formula  symmetry  case  functional  remark  result  experimental value
AuScO2  P63/mmc, hexagonal  -  revTPSS  -  m_h* (harmonic average over directions) 0.645 m_e  -
Ru2Ge3  I4/mmm  -  r²SCAN  -  computed E_gap 0.0 eV  Ru2Ge3 (high-temperature, P-4c2): band gap = 0.34 eV (thermal gap)
Cs2KOsO6  Imm2, orthorhombic  -  r²SCAN  -  D_calc 5.18 g/cm3; cohesive energy E_c 4.11 eV atom⁻¹  -
HoO3H3  Imm2, orthorhombic  -  HSE  4f levels left out  computed E_g (direct) 6.39 eV  -
CoK2I4  P21, monoclinic  -  r2SCAN+U  -  maximum local moment m_max 2.60 μB; saturation magnetic polarisation J_s 0.00 T; magnetic energy difference ΔE = E_other − E_FM (lowest-energy other order) -1 meV per magnetic atom  -
LaSi2TaO8  I-4m2  -  GGA-PBEsol  -  m_h* (harmonic average over directions) 1.244 m_e; Voigt–Reuss–Hill shear modulus 71.52 GPa; E_Hill 191.1 GPa; stiffness matrix element C11 356.4 GPa; stiffness matrix element C12 52.28 GPa; stiffness matrix element C13 128.3 GPa  -
Li2Mg2In  R-3m  -  r²SCAN  -  V/N 20 Å³ per atom  -
B2C3N2  P-6, hexagonal  -  GGA-PBE  -  total magnetic moment per atom 0.0 μB per atom  -
CaMg2N2  P-3m1  -2.4% biaxial strain in the (0001) plane  PET-OMat-S+D3(BJ) (machine-learned potential)  -  energy relative to the unstrained structure 12.75 meV per atom; mean in-plane stress σ_∥ (positive = tensile) -6.850 GPa  -
1T-CrTe2  P-3m1, trigonal  -  r²SCAN  the magnetic order is undecided  maximum local moment m_max 2.99 μB; saturation magnetic polarisation J_s 0.37 T; magnitude of the spin polarisation P at the Fermi energy 28 %; magnetic energy difference ΔE = E_other − E_FM (lowest-energy other order) 2 meV per magnetic atom  saturation moment per atom = 0.5667 μB
ZnSrO2  P4/mmm, tetragonal  -  r²SCAN  -  D_calc 5.58 g/cm3; decomposition energy (negative if stable) 164 meV per atom; cohesive energy E_c 4.40 eV atom⁻¹  -
H4POCl  P1, triclinic  -  HSE  -  computed E_g (direct) 5.46 eV  -
B1 SrTe  -  -  GGA-PBEsol  -  computed smallest direct gap 2.288 eV  smallest direct gap = 3.6 eV (optical spectroscopy)
AlTiZr2H  P4/mmm, tetragonal  -  r²SCAN  -  total magnetic moment per atom 0.0 μB per atom  -
Zn2BeS3  P3m1, trigonal  biaxially strained by +1% in the (10-10) plane  GGA-PBEsol  -  lowest optical-branch frequency at the BZ center (negative for an imaginary mode) 66.93 cm-1; average κ_L at 300 K 20.80 W m-1 K-1; κ_lat ⊥ c at 300 K 21.73 W m-1 K-1; c-axis lattice thermal conductivity at 300 K 18.94 W m-1 K-1; isotropic average of the lattice thermal conductivity tensor at 300 K in the absence of isotopic disorder 21.95 W m-1 K-1  -
InKTe2  I4/mcm, tetragonal  -  LDA  -  effective mass of electrons 0.25 m_e  -
Li2Si4O9  R-3, rhombohedral  -  r2SCAN+rVV10  -  lowest Γ-point optical vibrational wavenumber 91 cm-1; highest optical phonon frequency for q → 0 including the nonanalytic term 1271 cm-1  -
1 µm of Al4As3Sb, doped to 1e15 cm⁻³  -  -  GGA-PBEsol  -  mixing energy relative to the binary end members 27.3 meV per atom  -
Sn3Ni2La12  I4/mmm, tetragonal  -  r²SCAN  -  D_calc 6.63 g/cm3; decomposition energy (negative if stable) 59 meV per atom; cohesive energy E_c 4.31 eV atom⁻¹; D(E_F) 0.95 per eV per atom  -
Al2Ge2O7  C2/m, monoclinic  -  r²SCAN  -  effective mass of electrons 0.43 m_e  -
6H-SiC  P63mc, hexagonal  -1.5% [0001] uniaxial strain  r²SCAN  -  V/N 10 Å³ per atom  unstrained SiC (6-layer polytype, P63mc): volume = 10.36 Å³/atom (diffraction)
Al3PAs2  P3m1, trigonal  -  LDA  -  mean clamped-ion dielectric constant 9.156; orientationally averaged refractive index in the long-wavelength limit 3.026; optical birefringence (extraordinary minus ordinary) -0.002  -
MoNaRb2F6  Fm-3m, cubic  -  r²SCAN  -  V/N 16 Å³ per atom  volume = 16.08 Å³/atom (diffraction)
Ga3Te2Se  Cm, monoclinic  -  PET-OMat-S+D3(BJ) (machine-learned potential)  -  incompressibility 23 GPa  -
NaHS  P3112, trigonal  -  HSE  -  computed E_gap 4.1 eV  -
Ti3CO  R3m, rhombohedral  -  r²SCAN  -  V/N 11 Å³ per atom  -
CuAu-ordered GaAlAs2  P-4m2  +0.8% uniaxial strain along [001]  GGA-PBEsol  -  m_h* (harmonic average over directions) 0.147 m_e; Voigt–Reuss–Hill shear modulus 41.14 GPa; E_Hill 103.2 GPa; stiffness matrix element C11 133.7 GPa; stiffness matrix element C12 25.69 GPa  -
SrPb2(PF6)F5  P1  -  r2SCAN+rVV10  -  E_exf 18.5 meV Å⁻²  -
Ta3Ge  I-4  -  r2SCAN, from the Fermi surface  -  mean free-carrier plasma frequency ω_pl 1.66 eV  -
Ti5C2N3  C2/m, monoclinic  neutral C vacancy, 30-atom host supercell, chemical potentials taken from the elemental phases  PET-OMat-S (machine-learned potential)  -  defect formation enthalpy ΔH_f 1.0 eV  -
Sn3Ni4Hf4Ge  P-43m, cubic  -  GGA-PBEsol  -  m_h* (harmonic average over directions) 0.541 m_e; Voigt–Reuss–Hill shear modulus 85.75 GPa; E_Hill 214.7 GPa; maximum phonon frequency at Γ (simulation cell) 248.8 cm-1; ΔH_mix relative to HfNiSn (F-43m) and HfNiGe (F-43m) 18.42 meV per atom; ν_H 0.252  -
Ti3Hf2CN4  R3m, rhombohedral  -  GGA-PBEsol  -  near-Fermi-level density of states (DOS, window half-width ≈ 0.4 eV) 0.323 states/eV per atom  -